| crystal | space group | system | theory | result | expt. |
|---|---|---|---|---|---|
| α-quartz GeO2 | P3221 | (0001) surface, 5.7 Å film | PBE0@PBE | calculated smallest direct gap 4.685 eV | bulk GeO2 (hexagonal, quartz type, P3121): band gap = 6.6 eV |
| Al | - | [001] axis strained uniaxially by -2% | DFT (r2SCAN) | volume 15.8 Å³ per atom | unstrained Al (Fm-3m): volume = 16.60 Å³/atom (diffraction) |
| AgNO3 | I-4 | - | r2SCAN+rVV10 | density 4.55 g/cm³; energy above competing phases 36 meV/atom; cohesive energy 3.61 eV/atom | AgNO3 (Pbca): density = 4.352 g/cm³ (292 K) |
| Si: silicon with 1 As and 1 B added, and 3 Si removed, structure 9d86e5 | - | - | PBEsol | energy from the start -0.30 eV | - |